Simulation summary

1. MgCNi3 [Pm-3m], -1.2% biaxial strain in the (001) plane: PW91 average volume per atom 11.0 Å³ per atom
2. ilmenite-type ZnSiO3 [R-3]: PBEsol average volume per atom 9.0 Å³ per atom; vs lab value: ZnSiO3 (C2/c): volume = 11.05 Å³/atom (diffraction)
3. SrPd [Pm-3m]: r²SCAN+rVV10 average volume per atom 24.9 Å³ per atom
4. loellingite FeAs2, pressure: 10 GPa: PBEsol average volume per atom 13.9 Å³ per atom; vs lab value: FeAs2 (Pnnm) at ambient pressure: volume = 15.23 Å³/atom (diffraction)
5. RbTl3SnTe4 [P-43n]: r²SCAN+rVV10 average volume per atom 39.4 Å³ per atom
6. K3BP2 [Immm]: r²SCAN+rVV10 average volume per atom 28.9 Å³ per atom; vs lab value: K3BP2 (C2/c): volume = 29.20 Å³/atom (diffraction)
7. ordered SnSe0.5S0.5 [Pmn2_1]: r²SCAN+rVV10 average volume per atom 25.9 Å³ per atom
8. ThCr2Si2-type BaRh2As2 [I4/mmm]: SCAN average volume per atom 21.1 Å³ per atom
9. cadmoselite (CdSe): PBE average volume per atom 30.0 Å³ per atom; vs lab value: volume = 28.05 Å³/atom (diffraction)
10. NaCu2Si2 [I4/mmm]: r2SCAN average volume per atom 15.6 Å³ per atom
11. CaNi2As2 [I4/mmm]: PET-OMAD-S (machine-learned potential) average volume per atom 16.1 Å³ per atom
12. greenockite (CdS), +1% (0001) biaxial strain: Stillinger-Weber (force field) average volume per atom 25.2 Å³ per atom; vs lab value: unstrained CdS (P63mc): volume = 25.12 Å³/atom (diffraction)
13. Tl2MnSnTe4 [I-42m]: r²SCAN+rVV10 average volume per atom 32.1 Å³ per atom; vs lab value: volume = 31.72 Å³/atom (175 K, diffraction)
14. Hg2SO4 [C2/c]: r²SCAN+D4 average volume per atom 17.4 Å³ per atom; vs lab value: Hg2SO4 (P2/c): volume = 16.61 Å³/atom (diffraction)
15. Sc2InN3 [I4/mmm]: r2SCAN average volume per atom 11.9 Å³ per atom
16. Pa(BH4)4 [I-42m]: r2SCAN average volume per atom 7.1 Å³ per atom
17. BaSmMn2O5 [P4/mmm]: r2SCAN average volume per atom 13.2 Å³ per atom
18. ordered W0.8Mo0.2 [R-3m]: r2SCAN average volume per atom 15.9 Å³ per atom
19. RbTaOCl4 [P2/c]: r²SCAN+rVV10 average volume per atom 24.3 Å³ per atom
20. BeTiO3 [Pmc2_1]: r2SCAN average volume per atom 11.3 Å³ per atom
21. LaLu5Pd4 [P4/mmm]: r2SCAN average volume per atom 22.6 Å³ per atom
22. Y6NiC3 [P-3m1]: r2SCAN average volume per atom 21.9 Å³ per atom
23. Ta4W4Os [C2/m]: PBE average volume per atom 16.7 Å³ per atom
24. RuPo2 [P21/m]: r²SCAN+rVV10 average volume per atom 26.8 Å³ per atom
25. Y9C4OI8 [Pmmn]: r²SCAN+rVV10 average volume per atom 27.4 Å³ per atom; vs lab value: volume = 27.47 Å³/atom (diffraction)
26. Y2GeTe [I4_1/amd]: PBE average volume per atom 27.7 Å³ per atom
27. TlBa2NbO6 [C2/m]: r2SCAN average volume per atom 15.0 Å³ per atom
28. calcite LuBO3 [R-3c]: PBEsol average volume per atom 11.2 Å³ per atom; vs lab value: volume = 11.31 Å³/atom (diffraction)
29. L12 Ni3Si: PBE average volume per atom 10.8 Å³ per atom
30. Heusler ScAu2Al: PET-OMAD-S (machine-learned potential) average volume per atom 17.2 Å³ per atom
31. β-MoB: PET-OMat-S (machine-learned potential) average volume per atom 10.4 Å³ per atom; vs lab value: MoB (I41/amd): volume = 10.23 Å³/atom (diffraction)
32. ordered Ta0.5Nb0.5N [P-6m2]: vdW-DF-C09 average volume per atom 10.7 Å³ per atom